DFT results

Task: estimate the optB88-vdW result for CaGePdSi2 (I4mm).
Answer: volume 19.1 Å³ per atom

Q: What does r2SCAN+rVV10 give for C11H8Cl2N2O2 (P-1)?
A: The volume is 10.8 Å³ per atom.

Task: estimate the optB88-vdW result for D022 InPd3 (uniaxial strain ε = +1.5% along [110]).
Answer: volume 16.5 Å³ per atom

In the lab, BiNbO4 (P-1) shows a volume of 13.55 Å³/atom (diffraction).
Task: estimate the r2SCAN meta-GGA result for BiNbO4 (bismuth niobate) (P2/c).
Answer: volume 13.2 Å³ per atom

Task: estimate the WC result for ordered Pd4Sn0.5Ge0.5 (C2/m).
Answer: volume 16.6 Å³ per atom

Q: What does r2SCAN meta-GGA give for O6Pb3Te (R-3)?
A: The volume is 17.0 Å³ per atom.

Q: What does r2SCAN meta-GGA give for MnNi9Zn2 (P4/mmm)?
A: The volume is 11.0 Å³ per atom.

Task: estimate the HSE06 hybrid DFT result for KO2RbZn (I4mm).
Answer: volume 22.2 Å³ per atom